We ran r2SCAN on B2 FeCo [Pm-3m] and found that its zero point swelling is 0.47 % of volume, its volume at 300 K is 11.53 Å³/atom, its density at 300 K is 8.26 g/cm³, its static bulk modulus is 200 GPa, its bulk modulus at 0 K is 196 GPa and its bulk modulus at 300 K is 193 GPa. In the lab, it shows a volume of 11.66 Å³/atom (diffraction), a density of 8.2 g/cm³ (wairauite) and a bulk modulus of 188 GPa (300 K).